Li8CoO6 (P6_3cm, No. 185) was studied in r2SCAN+U, where its calculated least direct gap equals 1.52 eV.
Within r2SCAN meta-GGA, Ba3La2Sb4 (P21/m) is found to have a calculated least direct gap of 0.56 eV.
Within HSE06 hybrid DFT, SrCd2O3 (Immm, No. 71) is found to have a calculated least direct gap of 2.04 eV and a calculated band gap with spin-orbit coupling of 1.32 eV.
SrRu2O6 (P6_3/mcm, No. 193) was studied in GW (G0W0 from r2SCAN), where its calculated least direct gap equals 1.67 eV, its quasiparticle weight at valence top equals 0.69 and its quasiparticle weight at conduction bottom equals 0.68. In the lab, SrRu2O6 (P-31m) shows a band gap of 0.4 eV (single crystal, 10 K, Ru L3 RIXS).